crystal; space group; case; lab value; method; remark; result
cubic NiAgRb2F6; Fm-3m, #225; -; -; DFT (r2SCAN); -; "density 5.03 g/cm^3; E_compound − E_competing phases -21 meV/atom; cohesive energy Ec 3.79 eV atom⁻¹; density of states at the Fermi level 0.13 per eV per atom"
orthorhombic SnInAgSe4; Imma, #74; temperature: 300; SnInAgSe4 (alloy, I-42d): thermal conductivity = 0.47 W/(m K) (295 K); Boltzmann equation in PET-MAD, on a structure that the potential relaxed and DFT didn't; -; "average lattice thermal conductivity at room temperature from the Boltzmann transport equation with a machine-learned potential 1.30 W/m·K; phonon thermal conductivity in the direction of highest conductivity at room temperature from Boltzmann transport calculations with an ML potential 1.52 W/m·K; smallest principal value of the MLIP-based BTE lattice thermal conductivity tensor at room temperature 1.13 W/m·K; κL anisotropy (max/min) at room temperature from the phonon BTE with an ML potential 1.35; orientation-averaged phonon thermal conductivity at room temperature excluding phonon-isotope scattering (BTE with MLIP force constants) 1.30 W/m·K; average phonon linewidth-to-frequency ratio at room temperature from the Boltzmann transport equation with a machine-learned interatomic potential 4.5 %"
NaPo; P4/mmm; -; -; r²SCAN+rVV10; -; V/N 30 A^3/atom
trigonal Mg2CaAs2; P-3m1, #164; -; -; DFT (PBE); -; electron effective mass m* 0.37 m₀
trigonal CdBeSSe; P3m1, #156; -; -; DFT (PBEsol); -; ΔEf -0.6 eV atom⁻¹
tetragonal HgPt2Sc2; P4mm, #99; -; -; DFT (r2SCAN); -; V/N 19 A^3/atom
monoclinic VNbCs2O6; P2_1/m, #11; (001) slab; -; r²SCAN+rVV10; -; surface energy γ 0.3 J m-2
orthorhombic TaAgK2Se4; Fddd, #70; -; -; r²SCAN+rVV10; -; "density 4.66 g/cm^3; cohesive energy Ec 4.04 eV atom⁻¹"
orthorhombic Mn3Sb2; Ibam, #72; -; -; r²SCAN with spin-orbit coupling in second variation; -; r2SCAN m_orb at the site with the largest local moment 0.020 Bohr magnetons
tetragonal VRa2Si2O7Br; P4bm, #100; -; -; r²SCAN+U; -; calculated band gap Eg 2.1 eV
monoclinic MnLi2F4; P2_1/c, #14; -; -; r²SCAN+U; -; "density 3.17 g/cm^3; E_compound − E_competing phases 34 meV/atom"
tetragonal CdLi2I4; I-42m, #121; -; -; r²SCAN+rVV10, with polar phonons by Feynman's polaron; -; electron large-polaron effective mass 0.531 m₀
tetragonal InPdMg2; P4/mmm, #123; -; -; r²SCAN+rVV10; -; ΔEf -0.4 eV atom⁻¹
defect chalcopyrite In2ZnTe4; -; -; -; r²SCAN+rVV10 with independent particles and HSE06's gap, where absorption reaches 1 per μm; -; absorption onset (α = 1 μm⁻¹) 1.79 eV
tetragonal Be4BN; I4_1/amd, #141; -; -; DFT (r2SCAN); -; "density 2.36 g/cm^3; cohesive energy Ec 4.70 eV atom⁻¹"
M-YTaO4; C2/c; -; formation enthalpy = -2067 kJ/mol (powder, 298 K, oxide melt solution calorimetry); DFT (r2SCAN); doubtful: it includes the strain energy of another functional's geometry; ΔEf -3.6 eV atom⁻¹
hexagonal Ta6ZrB14; P6/m, #175; compare: mixture; -; DFT (LDA); -; calculated Kohn–Sham gap in the local-density approximation (LDA) 0.00 eV
KNi2P2; I4/mmm; compare: structure; -; RPBE; -; "V0 (RPBE) 19.97 A^3/atom; E_form (GGA-RPBE) -0.487 eV atom⁻¹"
cubic AlMg; Fd-3m, #227; in the LiAl lattice; -; DFT (LDA); doubtful; mean Fermi speed 10.39 10⁵ m/s
trigonal AlCuTi2; P3m1, #156; -; -; EAM (force field); -; lowest optical-branch frequency at the BZ center (negative for an imaginary mode) 72.39 1/cm
rhombohedral BiSbF6; R3, #146; -; -; hybrid DFT (HSE06); -; calculated band gap Eg 6.2 eV
trigonal PdBa2H4; P3m1, #156; -; -; r²SCANh; -; calculated band gap Eg 0.9 eV
trigonal MgGe2Se2; P-3m1, #164; -; -; hybrid DFT (HSE06); -; calculated band gap Eg 0.6 eV
diamond (C), doped with 10^20.1 cm⁻³ B, grown at 1700 °C; -; -; -; r²SCAN; an upper limit; log10 of the compensating charge density in cm⁻³ 12